Q: What does r2SCAN meta-GGA give for Ti3TaFe2 (P4/mmm)?
A: The bulk modulus B0 is 118 GPa.

Q: What does DFT (PBEsol) give for Cr4AgZnTe8 (F-43m)?
A: The bulk modulus B0 is 61 GPa.

Q: What does r2SCAN+rVV10 give for TiSbTe (Immm)?
A: The bulk modulus B0 is 82 GPa.

Task: estimate the DFT (PBEsol) result for the calcium copper bismuth telluride CaCuBiTe₃ (P2₁/m).
Answer: bulk modulus B0 37 GPa

Task: estimate the r2SCAN meta-GGA result for the tin germanide SnGe₇ (P-43m).
Answer: bulk modulus B0 65 GPa

Task: estimate the r2SCAN meta-GGA result for La6PdAl2 (P-62m).
Answer: bulk modulus B0 34 GPa

Q: What does r2SCAN meta-GGA give for Pr₂Ti₂O₅S₂ (I4/mmm)?
A: The bulk modulus B0 is 133 GPa.

Task: estimate the r2SCAN+U result for AgMn(PO₄)₂ (P2₁/c).
Answer: bulk modulus B0 83 GPa

Q: What does r2SCAN meta-GGA give for intermetallic Ca₃Cu₄Zn₂ (C2/m)?
A: The bulk modulus B0 is 58 GPa.

Q: What does r2SCAN meta-GGA give for intermetallic Hf₃NiZn₂Al₃ (P-62m)?
A: The bulk modulus B0 is 138 GPa.

Task: estimate the r2SCAN meta-GGA result for intermetallic MnRhIr₃ (Cm).
Answer: bulk modulus B0 279 GPa

Q: What does HSE06 hybrid DFT give for ZrNbAl4 (F-43m)?
A: The bulk modulus B0 is 136 GPa.

Task: estimate the EAM (force field) result for intermetallic Fe₃MoAl₂ (P3m1).
Answer: bulk modulus B0 126 GPa

Q: What does DFT (PBEsol) give for HfNbTi2C4 (P2/m)?
A: The bulk modulus B0 is 274 GPa.

When Y2Ti2O7 (Fd-3m) is measured, the bulk modulus is 204 GPa (high-pressure X-ray diffraction).
Q: What does rev-vdW-DF2 give for pyrochlore Y₂Ti₂O₇ (Fd-3m)?
A: The bulk modulus B0 is 194 GPa.

Q: What does r2SCAN meta-GGA give for HfRhCu2 (I4/mmm)?
A: The bulk modulus B0 is 180 GPa.

Task: estimate the r2SCAN meta-GGA result for CaY3In2 (Pmma).
Answer: bulk modulus B0 51 GPa

Task: estimate the r2SCAN meta-GGA result for intermetallic ScZnIn (P6₃mc).
Answer: bulk modulus B0 78 GPa

Task: estimate the r2SCAN meta-GGA result for Al₃SiP₂ON₇ (Pm).
Answer: bulk modulus B0 208 GPa

Task: estimate the r2SCAN meta-GGA result for Na4Ga3Si3O12Cl (P-43n).
Answer: bulk modulus B0 60 GPa

Q: What does PET-OMat-S (machine-learned potential) give for MnFe5Ni6 (C2/m)?
A: The bulk modulus B0 is 152 GPa.

Task: estimate the r2SCAN meta-GGA result for the indium gallium arsenide InGa₃As₄ (Pm-3m).
Answer: bulk modulus B0 80 GPa

Task: estimate the r2SCAN+rVV10 result for La₅AsP₄ (Immm).
Answer: bulk modulus B0 77 GPa

Q: What does r2SCAN+U give for the barium nickel tin oxide BaNi₂Sn₂O₇ (I4/mmm)?
A: The bulk modulus B0 is 166 GPa.

Task: estimate the r2SCAN meta-GGA result for Sc3Fe2Si4 (C2/m).
Answer: bulk modulus B0 111 GPa

Q: What does DFT (PBEsol) give for intermetallic Mg₆Co₅Zn (Imma)?
A: The bulk modulus B0 is 78 GPa.

Q: What does r2SCAN meta-GGA give for the lanthanum niobium germanide LaNbGe (P4/nmm)?
A: The bulk modulus B0 is 73 GPa.

Q: What does r2SCAN meta-GGA give for intermetallic YNi₂Al₂ (P4/nmm)?
A: The bulk modulus B0 is 115 GPa.

Task: estimate the r2SCAN meta-GGA result for RhSbO₄ (Cmmm).
Answer: bulk modulus B0 225 GPa

As measured, GaS (P63/mmc) has a bulk modulus of 37 GPa.
Q: What does r2SCAN+rVV10 give for the gallium sulfide GaS (C2/m)?
A: The bulk modulus B0 is 31 GPa.

Task: estimate the r2SCAN meta-GGA result for 2H-CuScO₂ (P6₃/mmc).
Answer: bulk modulus B0 150 GPa

Q: What does r2SCAN meta-GGA give for the yttrium hafnium zirconium nitride YHf₂ZrN₅ (Cmcm)?
A: The bulk modulus B0 is 217 GPa.